TiZrLi₄O₆ [C2, #5]
functional: DD-r²SCANH with spin-orbit coupling
computed E_g: 6.13 eV

MgSnN2 [R-3m]
functional: hybrid DFT (HSE06)
computed E_g: 3.21 eV
experiment: MgSnN2 (alloy, Fm-3m): band gap 2.3 eV

KMo2SbO8 [P-1]
functional: G0W0 with spin-orbit coupling
computed E_g: 4.22 eV

MgRb₂H₄ [Pnma, #62]
functional: DFT (r2SCAN)
computed E_g: 4.43 eV